First-principles data

When electrons in Al2SiO5 [Pnnm] is calculated with HSE06 + SOC, the Seebeck coefficient (1e+18 cm⁻³ doping, 900 K) is -536 uV/K, the Seebeck coefficient (1e+19 cm⁻³ doping, 900 K) is -339 uV/K and the Seebeck coefficient (1e+20 cm⁻³ doping, 900 K) is -157 uV/K.

When AgAu4Ga2 [C2/m] is calculated with DFT (r2SCAN), the resistivity × MFP, worst axis is 18.4 ×10⁻¹⁶ Ω m².

We ran r2SCAN+DMFT at 600 K with a fixed double counting on Al3Fe4Si [I4/mmm] (double counting: fixed, bands: r2scan, kelvin: 600) and found that its relative DMFT spectral weight of the magnetic ions at the poorer gap edge (taken as 0 for no gap or a gap set by a wide band) is 0.00 % and its DMFT average long-lived local moment per Fe atom is 0.35 μB.

We ran DFT (r2SCAN) on ScSiZr [P4/nmm] and found that its wavelength of the reflectance dip is 720 nm and its reflectivity at the dip is 46 %.

When BeHgZn2S4 [R3m] is calculated with mBEEF, the average electron effective mass is 0.23 m₀.

We ran GW (G0W0@HSE06) on cubic antiperovskite Ca3GeO and found that its calculated band-gap energy is 0.90 eV. Measurements on Ca3GeO (Imma) find a band gap of 0.8 eV (powder, diffuse reflectance).

We ran DFT (r2SCAN) on BaCr5Se8 [C2/m] (remark: has imaginary modes; without LO-TO splitting) and found that its highest optical phonon frequency at Γ is 281 1/cm.

We ran vdW-DF-C09 on P replacing Se (site 5 of 5) in ordered Hf0.8Zr0.2SSe [Cm] (1 of 10 replaced) (remark: doubtful: it includes the strain energy of another functional's geometry) and found that its substitution energy E_sub is 2.03 eV.

When Na2BiS3 [P-1] is calculated with DFT (r2SCAN), the Bi 6s orbital occupancy per atom is 1.9, the DOS-weighted average of E − E_VBM over occupied Bi 6s states is -10.15 eV, the Bi 6p orbital occupancy per atom is 2.3, the S 3p orbital occupancy per atom is 4.8 and the DOS-weighted average of E − E_VBM over occupied S 3p states is -1.95 eV.

We ran DFT (r2SCAN) on B3C2Y2 [Cmmm] and found that its vibrational free energy at 50 K is 89 meV atom⁻¹, its vibrational free energy at 100 K is 88 meV atom⁻¹, its vibrational free energy at 200 K is 82 meV atom⁻¹, its vibrational free energy at 298 K is 69 meV atom⁻¹, its vibrational free energy at 600 K is -3 meV atom⁻¹ and its vibrational free energy at 1000 K is -150 meV atom⁻¹.

When Ba2FeO6Y [Fm-3m] is calculated with r2SCAN+U, the T_CW is -60 K.

We ran r2SCAN+U on K2NaCo(NO2)6 [Fm-3] (remark: without LO-TO splitting) and found that its highest optical phonon frequency at Γ is 1436 1/cm.

When Fr2P2S6 [Immm] is calculated with r2SCAN+rVV10, the average electron effective mass is 1.50 m₀.

When Sr2GdO4 [Pbam] is calculated with OFR2 (remark: doubtful: differences from other cells or methods may come from unequal k-meshes, smearings or other settings), the spin polarization near E_F is 94.87 %.

We ran DFT (r2SCAN) on GaNi8Sb2 [C2/m] and found that its V_zz(Ga) is -3.56 ×10²¹ V/m², its η_Q(Ga) is 0.19, its abs(C_Q) for Ga is 14.7 MHz, its highest Ga NQR frequency is 7.41 MHz, its V_zz(Sb) is -9.92 ×10²¹ V/m² and its η_Q(Sb) is 0.92.

We ran r2SCAN with HSE06 band edges on an As vacancy in As4CdGa4Se [R3m] (3a position with (x, y, z) = (0, 0, 0.05)) (remark: further charges may be stable) and found that its unpaired-spin count for q = +3 is 0.00, its unpaired-spin count for q = +1 is 0.00, its unpaired-spin count for q = 0 is 1 and its unpaired-spin count for q = -1 is 0.00.

We ran r2SCAN+U on a configurationally random alloy of Sr3V0.5Mn1.5O7 [I4/mmm] and found that its mean nearest-neighbour V–O distance is 1.89 Å and its mean nearest-neighbour Mn–O distance is 1.94 Å.

When GePtTe4 [C2/m] is calculated with r2SCAN+rVV10, the ħω_p (intraband, unscreened) is 4.11 eV, the minimum principal-axis bare plasma energy ħω_p,min is 3.25 eV, the ħω of the lowest plasmon is 18.36 eV, the plasmonic figure of merit −ε′/ε″ at 633 nm is 0.24, the percentage of solar radiation absorbed by an opaque slab is 35 % and the visible light transmission (VLT) through a 10 nm film is 17 %.

When a Ga vacancy in Ga2Se4Te [I4/m] (growth conditions giving the lowest defect formation energy) is calculated with r2SCAN+rVV10 with HSE06 band edges (remark: further charges may be stable), the defect formation energy of the -3 charge state for E_F at the valence band edge is 3.68 eV.

We ran r2SCAN+rVV10 on BrClCs [I4/mmm] and found that its Cs 5p orbital occupancy per atom is 6.0, its DOS-weighted average of E − E_VBM over occupied Cs 5p states is -6.19 eV, its Br 4p orbital occupancy per atom is 5.1, its DOS-weighted average of E − E_VBM over occupied Br 4p states is -1.79 eV, its Cl 3p orbital occupancy per atom is 5.7 and its DOS-weighted average of E − E_VBM over occupied Cl 3p states is -0.74 eV.

We ran DFT (r2SCAN) on Pd5Pt5Sr2 [Pmmm] and found that its mean Bader atomic volume of strontium is 17.2 Å³, its mean Bader atomic volume of palladium is 17.2 Å³ and its mean Bader atomic volume of platinum is 20.4 Å³.

When B4Fe4Ga [P-4m2] (elements: metals) is calculated with DFT (r2SCAN), the E_form of the lowest-energy stoichiometric antisite pair is 1.48 eV.

We ran r2SCAN+rVV10 on the tetragonal PrOI (001)/tetragonal CuInSe2 (101) interface and found that its interface separation energy is 0.161 J m⁻², its closest atomic contact across the interface is 3.62 Å and its potential step due to the interface dipole is -0.0992 eV.

We ran r2SCAN+U+rVV10 on Cs2MnBr4 [Pnma] and found that its nearest-neighbour bond length d(Mn–Br) is 2.49 Å and its nearest-neighbour bond length d(Cs–Br) is 3.59 Å.